1. TiNi5Sb (P4/mmm): r²SCAN average Ti Bader charge 1.46 e, average Ni Bader charge -0.32 e, average Sb Bader charge 0.16 e
2. PdSb₂ on a 4H-SiC(0001) substrate: r²SCAN interface energy 1.76 J m-2
3. C₉H₁₂BrNO₃S (P1̄): r2SCAN+SOC r²SCAN energy gap with spin-orbit interaction 4.76 eV
4. zinc-blende ZnS (F4̄3m), vacancy–chlorine complex (Va(S)–Cl(S)): HSE06 metastable triple donor level (3+/2+) above Ev 1.49 eV, metastable triple donor level (3+/2+) below Ec 1.88 eV, metastable double donor level (2+/+) above Ev 0.69 eV, metastable double donor level (2+/+) below Ec 2.68 eV
5. Mg₂O₃V (P3̄m1), temperature: 300, grain: 50, mass of: V, mass: 24.3: Boltzmann equation in r2SCAN+U, with V's mass set to 24.3 (remark: without scattering by spins) b-axis κL at 300 K (r2SCAN+U, phonon BTE, one element's mass altered) 41.58 W/mK, κL along c at 300 K (r2SCAN+U BTE, modified mass for one element) 43.76 W/mK, average lattice thermal conductivity for a grain size of 50 nm at 300 K (BTE, r2SCAN+U, atomic mass of one element changed) 23.90 W/mK
6. Br₇ClTi₃ (Cm): r2SCAN+U+rVV10 Ti–Cl nearest-neighbor distance 2.53 Å, Ti–Br nearest-neighbor distance 2.55 Å
7. MgPtTe (F4̄3m): r²SCAN density 8.98 g cm⁻³, cohesive energy 3.95 eV/atom, total density of states (TDOS) at EF 0.135 per eV per atom
8. BaMg2Ag3 (Cmcm): r²SCAN electric field gradient Vzz at Ba 4.39 ×10²¹ V/m², EFG asymmetry (Ba) 0.75, magnitude of CQ(Ba) 25.0 MHz, highest pure quadrupole resonance frequency of barium 13.7 MHz, electric field gradient Vzz at Mg 0.54 ×10²¹ V/m², EFG asymmetry (Mg) 0.73
9. Pb₄S₄SeSn (C2), aluminum dopant on a tin site, site fraction 1/5: optB88-vdW calculated highest occupied to lowest unoccupied eigenvalue gap 0.000 eV
10. ZrNbSn2Te8 (Pm): BEEF-vdW density of states within about 0.4 eV of the Fermi energy 0.494 states/eV per atom
11. CoPd (R3̄m), external pressure of 9 GPa: PBEsol+SOC total magnetic moment per atom 1.1 μB/atom [experimental value: CoPd (alloy, Fm-3m) at ambient pressure: saturation moment per atom = 1.165 μB (magnetic induction)]
12. Gd₇LuO₁₂ (I2₁2₁2₁), T/K = 300: r²SCAN median mean free path of heat-carrying phonons 140 nm, median vg (heat carriers) 2.6 km/s, κ-weighted median phonon relaxation time 45 ps
13. Ta₂C on a H-terminated diamond(110) substrate: r2SCAN with HSE06 band edges (remark: this method failed its lab check) φBn 4.87 eV, φBp 0.43 eV
14. Sr4Au5Zn2 (P2/m): r²SCAN ε2^inter(3 eV) 6.1, ε2^inter(5 eV) 4.4
15. Na₃Sc₂Te₆U (C2/m): r2SCAN+rVV10 shifted to the HSE06 gap refractive index along c* at a wavelength of 589 nm 2.64, refractive index n at 20° from [010] (λ = 589 nm) 2.79, n (λ = 589 nm, E at 21° to a) 2.86
16. BiLa₂O₅ (C2): r²SCAN frequency of the highest polar LO mode 591 1/cm